Na2Te (space group Fm-3m), at 2 GPa
functional: AM05
mean atomic volume: 29.8 A^3/atom
observed: Na2Te (Fm-3m) at ambient pressure: volume 32.60 Å³/atom (diffraction)

Br1 F2 Fe1 (space group P4/nmm, #129)
functional: DFT-r2SCAN
r²SCAN-calculated μ_0M_s: 0.00 T

O9 P2 Sn4 (space group P2₁, #4)
functional: DFT-HSE06
calculated band gap: 3.63 eV

AlB2-type tantalum diboride, pressure: 6 GPa
functional: DFT-PBEsol
remark: without LO-TO splitting
maximum zone-center phonon frequency (no LO-TO splitting): 841 cm^-1

Al1 As2 K1 Zn1 (space group P3m1, #156)
functional: DFT-r2SCAN
mean atomic volume: 24.5 A^3/atom

O6 Ti2 Zr1 (space group P3̄1m, #162)
functional: r²SCAN+rVV10
lowest optic-mode frequency ω_opt,min: -13 cm^-1

Bi1 Br6 In1 (space group R3̄, #148)
functional: a fit to the RPA's screening (on r²SCAN's bands)
inverse screening length μ: 1.17 Å⁻¹

PtNiAl3 (space group P3m1)
functional: DFT-PBE
remark: without LO-TO splitting
maximum zone-center phonon frequency (no LO-TO splitting): 368 cm^-1

Sc4InYN6 (space group Cm)
functional: WC
hole effective mass (harmonic mean over directions): 0.482 m_e

Ga6 S7 (space group P3̄m1, #164)
functional: DFT-r2SCAN
remark: without LO-TO splitting
maximum zone-center phonon frequency (no LO-TO splitting): 452 cm^-1

Mo1 N1 Ta1 (space group P4/nmm, #129)
functional: DFT-r2SCAN
formation energy from the elements: -0.89 eV atom⁻¹

C1 Sb1 Sn1 (space group P3̄m1, #164)
functional: r²SCAN+rVV10
formation energy from the elements: 0.06 eV atom⁻¹

InScN2 (space group P3m1)
functional: DFT-PBE
second-order elastic constant C33: 162.6 GPa
second-order elastic constant C44: 47.48 GPa
Poisson's ratio (Voigt–Reuss–Hill average): 0.335
polycrystalline longitudinal sound velocity: 6.157 km/s
polycrystalline transverse sound velocity: 3.066 km/s
Debye temperature from elastic constants: 413.4 K

bismuth chromite (space group C2, #5)
functional: PBE+U
calculated minimum direct band gap: 0.24 eV

Ba1 O6 Sr1 V2 (space group Fm3̄m, #225)
functional: PET-OMat-S (machine-learned potential)
lowest ω_opt(Γ) (< 0 if imaginary): -680.5 cm^-1

Cs2 Hf1 S1 Se2 (space group Cmcm, #63)
functional: the Bethe-Salpeter equation (on r²SCAN's bands)
BSE binding energy of the lowest singlet exciton: 0.567 eV
energy of the first bright exciton relative to the lowest singlet exciton: 0.000 meV
E(first non-dark singlet) − E(S1): 0.000 meV
singlet–triplet energy gap ΔEST: 83.8 meV

Cr3Si-type Ti₃Hg
functional: r²SCAN, from the optical spectrum
Drude plasma frequency: 2.52 eV

Cu2 Hg1 S2 (space group C2, #5)
functional: DFT-HSE06
calculated band gap: 1.45 eV

Mo2 Na1 O4 (space group Pnma, #62)
functional: r²SCAN+rVV10
formation energy from the elements: -2.03 eV atom⁻¹

NaFeGe₂O₆ pyroxene
functional: r²SCAN+U
density: 4.52 g/cc

B1 In3 P4 (space group P4̄3m, #215)
functional: PET-OMAD-S (machine-learned potential)
polycrystalline longitudinal sound velocity: 5.319 km/s
polycrystalline transverse sound velocity: 2.898 km/s
Debye temperature from elastic constants: 347.9 K

Fe1 Te1 V1 (space group F4̄3m, #216), double counting: fixed, kelvin: 600
functional: PBEsol+DMFT at 600 K with a fixed double counting
magnetic-ion PDOS normalized to the total DOS at the poorer DMFT gap edge (0 when the gap is absent or determined by a wide band): 0.0 %

B3 Fe1 Hf1 (space group Cmcm, #63)
functional: DFT-r2SCAN
calculated band gap: 0.00 eV

S1 Sn2 Te1 (space group R3̄m, #166), (112̄0) slab, 4.3 Å thick layer
functional: PET-OMAD-S (machine-learned potential)
surface energy: 0.22 J m-2

Pb1 Pd1 Rh1 Sc1 (space group F4̄3m, #216)
functional: DFT-PBEsol
formation energy from the elements: -0.61 eV atom⁻¹

Hg2 O4 U1 (space group R3̄m, #166)
functional: DFT-HSE06
calculated band gap: 2.60 eV

CsCl-type LuAu, (001) biaxial strain, ε∥ = +3%, ε⊥ = 0
functional: DFT-r2SCAN
room-temperature resistivity: 24.3 μΩ cm

monoclinic sodium metathioantimonite
functional: DFT-r2SCAN
mean atomic volume: 24.5 A^3/atom
observed: NaSbS2 (P-1): volume 23.95 Å³/atom (diffraction)

Be3 La1 Pt2 (space group P6/mmm, #191)
functional: DFT-r2SCAN
density: 9.98 g/cc
energy relative to the most stable decomposition products: 182 meV per atom
density of states at the Fermi energy: 0.40 per eV per atom

rock-salt HfN (space group Fm-3m), -0.8% uniaxial strain along [110]
functional: DFT-r2SCAN
average DOS within approximately ±0.2 eV of the Fermi level: 0.295 states/eV per atom
average vF: 11.15 10⁵ m/s
free-carrier plasma energy averaged over all directions: 9.336 eV
⟨ρλ⟩ (orientational average): 6.603 10⁻¹⁶ Ω m²
strain energy Es: 0.901 meV per atom
σ_uniaxial (tensile > 0): -3.057 GPa
observed: HfN (Fm-3m): plasma energy 8.01 eV (film, 295 K, Drude-Lorentz fit to published optical spectra)

C1 N1 Ru1 Ti1 (space group P3m1, #156)
functional: WC
mean atomic volume: 11.2 A^3/atom

B7 Be7 Os3 (space group Cm, #8)
functional: DFT-r2SCAN
formation energy from the elements: -0.09 eV atom⁻¹